Computed values

1. FeW6O12 in R3: DFT (r2SCAN) calculated bandgap 0.44 eV
2. HfSi2O6 in C2/c, holes: HSE06+SOC S (900 K, doping 1e+18 cm⁻³) 827 uV/K, S (900 K, doping 1e+19 cm⁻³) 628 uV/K, S (900 K, doping 1e+20 cm⁻³) 430 uV/K, S (900 K, doping 1e+21 cm⁻³) 234 uV/K
3. SrMg5Au2 in Immm: DFT (r2SCAN) second-order elastic constant C11 59.4 GPa, second-order elastic constant C12 34.9 GPa, second-order elastic constant C13 37.9 GPa, second-order elastic constant C22 89.9 GPa, second-order elastic constant C23 29.8 GPa, second-order elastic constant C33 71.5 GPa
4. BaTi4O9 in Pmmn, interstitial H: DD-RSH-CAM emission bandwidth at 300 K for hole capture by a center of charge 0 0.79 eV
5. NaCl-type TmP: r²SCAN with the coupling to phonons Sommerfeld constant from r2SCAN with any spin-orbit coupling correction included 0.40 mJ/(mol K²)
6. CoSn(BO3)2 in R-3, (0001) facet, top layer half a plane of Co, then BO3: r²SCAN+U offset of the empty surface band minimum below the bulk CBM 0.93 eV, tensile surface stress τ averaged over in-plane directions -3.0 N/m
7. Sr3SbP in P21/c: r²SCAN+rVV10 energy above the convex hull 43 meV/atom, atomisation energy per atom 3.67 eV atom⁻¹, density 4.06 g/cm^3, SOC-corrected formation energy -1.234 eV atom⁻¹
8. CeEuP2 in R-3m: r²SCAN+rVV10 CIELAB lightness L* 70, a* (CIELAB colour) 1, b* value 6, CIE 1976 a,b chroma 6
9. C30H30N6O4 in P-1: r²SCAN+rVV10 formation energy -0.07 eV atom⁻¹
10. AlN in F-43m: DFT (LDA) average volume per atom 10.3 Å³ per atom [lab value: AlN (P63mc): volume = 10.43 Å³/atom (diffraction)]
11. Zr6Ag3Al2In in Cmmm: SG4 formation energy -0.27 eV atom⁻¹
12. C2H10CdCl4N2 in P21/c: r²SCAN+rVV10 minimum nitrogen–hydrogen bond distance d_min 1.03 angstrom, minimum hydrogen–carbon bond distance d_min 1.09 angstrom, minimum hydrogen–chlorine bond distance d_min 2.16 angstrom, minimum cadmium–chlorine bond distance d_min 2.58 angstrom
13. CaZn2Al6 in P4/mmm: DFT (r2SCAN) shear elastic modulus 35.0 GPa, Young's modulus (Y) 91.1 GPa, Poisson's ratio (μ) 0.30, density 3.47 g/cm^3, bulk modulus of elasticity 76.4 GPa, universal anisotropic index 0.19
14. VCoRhCu in F-43m: DFT (r2SCAN) density of states at the Fermi level 0.45 per eV per atom
15. V2MoCr in P4/mmm: DFT (r2SCAN) V 3d orbital occupancy per atom 3.9, mean energy of the filled vanadium 3d states measured from the Fermi level -1.61 eV, Mo 4d orbital occupancy per atom 5.4, mean energy of the filled molybdenum 4d states measured from the Fermi level -2.21 eV, Cr 3d orbital occupancy per atom 5.2, mean energy of the filled chromium 3d states measured from the Fermi level -1.66 eV
16. In2Ge2O7 in Fd-3m, F on O's site, site 48f at 0.42 0.12 0.12, in the growth that favours it most: r²SCAN with HSE06 band edges (remark: further charges may be stable) energy of formation for net charge +1 with the electron chemical potential at the VBM -2.74 eV, energy of formation for net charge 0 with the electron chemical potential at the VBM 0.34 eV
17. D024 ZrPt3, substitutional tantalum on the zirconium site (TaZr) (site 2 of 2), site fraction 1/8: WC DOS near EF (about ±0.4 eV) 0.269 states/eV per atom
18. ErPdAl in Pnma: DFT (r2SCAN) 5d-projected local density of states at the Fermi level per eV per erbium atom 0.51, 4d-projected local density of states at the Fermi level per eV per palladium atom 0.12, 3p-projected local density of states at the Fermi level per eV per aluminum atom 0.38
19. Cr2Ru2O11 in Pmmn: r²SCAN+U+rVV10 compression modulus 34 GPa
20. Mg3CdS4 in P-43m: DFT (r2SCAN) F_vib(50 K) 42 meV/atom, F_vib(100 K) 39 meV/atom, F_vib(200 K) 25 meV/atom, F_vib(298 K) 0.0 meV/atom, F_vib(600 K) -115 meV/atom, F_vib(1000 K) -326 meV/atom
21. YTa3N6 in P21/m, p-type carriers: HSE06+SOC S (600 K, doping 1e+18 cm⁻³) 595 uV/K, S (600 K, doping 1e+19 cm⁻³) 399 uV/K, S (600 K, doping 1e+20 cm⁻³) 221 uV/K, S (600 K, doping 1e+21 cm⁻³) 90 uV/K
22. α-quartz GeO2 in P3121, oxygen–germanium divacancy (VO–VGe): DFT (r2SCAN) (remark: the host may rearrange around v_Ge–v_O(-4); v_Ge–v_O(-4) may not be converged; v_Ge–v_O can rearrange into a lower defect) trap level Et − Ev (2−/4−) 4.42 eV
23. CsCeCuS3 in Cmcm, at a temperature of 300 K: r²SCAN+rVV10 50% thermal conductivity accumulation frequency at 100 nm grain size 59 cm⁻¹, 90% thermal conductivity accumulation frequency at 100 nm grain size 143 cm⁻¹
24. PdSeO4 in C2/c: r²SCAN+SOC spin splitting of the valence band 0.00 meV, spin-splitting parameter α of the valence band 0.00 eV Å, magnitude of the conduction-band spin splitting 0.00 meV, spin-splitting strength α in the conduction band 0.00 eV Å